Simulation summary

DFT (r2SCAN) run on Pr5C2Cl9 (space group P-1, triclinic) finished: hole mass (at 6° from c) = 2.9 m_e, hole mass (at 6° from the normal to the bc plane) = 22 m_e, hole mass (at 11° from b) = 38 m_e
DFT (r2SCAN) run on Y4Rh3Ga (space group Pmm2, orthorhombic) finished: shear modulus = 25.9 GPa, Young's modulus = 70.9 GPa, Poisson ratio = 0.37, density = 7.00 g/cm³, hydrostatic bulk modulus = 87.5 GPa, universal anisotropy index = 1.2
r2SCAN+rVV10 run on CrO3 (space group Pmc21) finished: energy above hull = 90 meV/atom, cohesive energy = 4.68 eV/atom, density = 3.09 g/cm³; vs expt.: CrO3 (Ama2): cohesive energy 1733.6 kJ/mol (standard enthalpy of atomisation at 298 K), density 2.8 g/cm³
r2SCAN+U run on V4O3F9 (space group P1) finished: electron mass (along b) = 2.3 m_e
DFT (r2SCAN) run on ScAsO3 (space group R3m, rhombohedral) finished: energy above hull = 29 meV/atom, cohesive energy = 5.62 eV/atom, density = 3.84 g/cm³
DFT (r2SCAN) run on Pd4SnSb (space group Pnma) finished: states at the Fermi level = 0.25 per eV per atom
DFT (r2SCAN) run on Sr7YbIr2O12 (space group R32, rhombohedral) finished: site moments (Yb) = 0.74 μB, site moments (Ir) = 0.29 μB
DFT (r2SCAN) run on TiMnFe4 (space group F-43m, cubic), neutral missing titanium atom (VTi), calculated in a cell of 24 atoms (remark: doubtful) finished: density of states within about 0.4 eV of the Fermi level = 0.712 states/eV per atom, spin polarisation near the Fermi level = -33.55 %, net spin moment of the cell = 51.25 μB, largest spin moment on one atom = 3.795 μB
DFT (r2SCAN) run on Sn-doped TiSi(010)/Si(110) interface (Sn on Si site), impurity sheet density 0.8×10¹⁴ cm⁻² (remark: the contact is strongly strained; an idealized interface; this method failed its lab check) finished: segregation energy (from the interior of Si) = -0.69 eV, segregation energy (from the interior of TiSi) = -2.26 eV
hybrid DFT (HSE06) run on FrRbAg2Te2 (space group P-3m1, trigonal), +2.25% shear deformation between [11-20] and [1-100] finished: calculated band gap = 1.15 eV
PBE0 run on alpha-quartz GeO2 (space group P3121), N on O's site next to interstitial H finished: transition level above valence band (+2/+1) = 0.46 eV, transition level above valence band (+1/0) = 1.77 eV
DD-RSH-CAM run on TmAgSe2 (space group P2_12_12_1, orthorhombic), missing selenium atom (VSe), Wyckoff position 4a (0.23, 0.58, 0.73) (remark: further charges may be stable; 4f levels left out) finished: transition level above valence band (+2/0) = 1.03 eV, transition level below conduction band (+2/0) = 1.26 eV
r2SCAN+rVV10 run on C10H9N3O2 (space group P2_1, monoclinic) finished: electrons per atom (filled shells, C 2p) = 2.7, band centre from the valence band top (filled shells, C 2p) = -4.42 eV, electrons per atom (filled shells, H 1s) = 0.7, band centre from the valence band top (filled shells, H 1s) = -5.57 eV, electrons per atom (filled shells, O 2p) = 4.7, band centre from the valence band top (filled shells, O 2p) = -3.12 eV
DFT (r2SCAN) run on Sc5Zn24 (space group I-43m) finished: wavelength (dip in reflectance) = 540 nm, reflectance (dip in reflectance) = 58 %
r2SCAN+U run on Fe(VO)2(PO4)2 (space group P2_1/c, monoclinic) finished: nearest neighbours (P–O) = 1.52 Å, nearest neighbours (V–O) = 1.65 Å, nearest neighbours (Fe–O) = 2.08 Å
DFT (r2SCAN) run on PdVS2 (space group P-6m2), (0001) surface, ending in S over V finished: work function = 5.89 eV
DFT (r2SCAN) run on W5RhIr4 (space group P4/mmm, tetragonal) finished: states at the Fermi level = 0.40 per eV per atom
AM05 run on TaNb2C2 (space group P4/mbm, tetragonal) finished: volume = 11.8 Å³/atom
DFT (r2SCAN) run on Sr2Zn2Sb2O (space group P6_3/mmc, hexagonal), evaluated at temperature T = 300 K finished: frequency below which heat is carried (50%) = 57 cm-1, frequency below which heat is carried (90%) = 114 cm-1
r2SCAN + SOC run on BaIn2O4 (space group Pnma, orthorhombic), electrons finished: Seebeck coefficient at 900 K (doping 1e+18 per cm³) = -476 μV/K, Seebeck coefficient at 900 K (doping 1e+19 per cm³) = -282 μV/K, Seebeck coefficient at 900 K (doping 1e+20 per cm³) = -116 μV/K
r2SCAN with HSE06 band edges run on Cu3PSe4 (space group Pmn21), Cu vacancy, site 2a at 0 0.15 0, in the growth that favours it most finished: formation energy with Fermi level in mid gap = -0.37 eV
OFR2 run on W3MoMn8 (space group P3m1) finished: calculated band gap = 0.00 eV
r2SCAN+rVV10 run on Fr2TaI6 (space group I4/mmm, tetragonal) finished: sizes of spin moments (with spin-orbit coupling, Ta) = 0.64 μB, net spin moment (with spin-orbit coupling) = 0.96 μB per formula unit
DD-RSH-CAM run on BaSrAg2Te2F2 (space group #99), substitutional Tm impurity at the Ag site (remark: further charges may be stable; 4f levels left out) finished: transition level above valence band (+2/+1) = 2.04 eV, transition level below conduction band (+2/+1) = 0.83 eV, transition level above valence band (+1/0) = 2.21 eV, transition level below conduction band (+1/0) = 0.65 eV, transition level above valence band (0/-2) = 2.57 eV, transition level below conduction band (0/-2) = 0.29 eV
r2SCAN+U+rVV10 run on LiMnBr4 (space group P-1, triclinic) finished: electron mass (at 9° from [110]) = 1.1 m_e, electron mass (at 19° from [10−1]) = 2.6 m_e, electron mass (at 27° from [101]) = 15 m_e
hybrid DFT (HSE06) run on Rb2Cd3O4 (space group C2/c, monoclinic) finished: calculated band gap = 2.06 eV
DFT (r2SCAN) run on monoclinic HfO2 (space group P21/c), Si on Hf's site next to Y on Hf's site (remark: some electrons of Si_Hf–Y_Hf(-2) may be the host's own; some electrons of Si_Hf–Y_Hf(-3) may be the host's own) finished: transition level above valence band (-2/-3) = 4.54 eV
r2SCAN+rVV10 run on SrBi2O4 (space group C2/m, monoclinic), substitutional ruthenium on the bismuth site (RuBi) (site 2 of 2), 1 of 8 replaced finished: lattice constant a = 18.91 Å, lattice constant b = 4.285 Å, lattice constant c = 5.939 Å, mean distance from the doped site to its 4 nearest neighbours = 1.954 Å, change in volume per atom = -3.305 %
DFT (r2SCAN) run on LaPdSn5 (space group P4/mmm, tetragonal) finished: width of hyperbolic range = 0.00 eV, mean interband ε2 from 800 to 2500 nm = 65
DFT (r2SCAN) run on Ti12NiAl3 (space group P4/mmm, tetragonal) finished: field gradient Vzz (Ni) = -1.76 ×10²¹ V/m², field gradient's asymmetry (Ni) = 0.23, quadrupole coupling size (Ni) = 6.89 MHz, highest NQR line (Ni) = 3.47 MHz
DFT-PBEsol run on AuIn2 (space group Pnma, orthorhombic) finished: volume = 21.8 Å³/atom; vs expt.: AuIn2 (Fm-3m): volume 22.91 Å³/atom (diffraction)
r2SCAN+U run on AlCrF5 (space group Immm) finished: energy above hull = 29 meV/atom, density = 3.45 g/cm³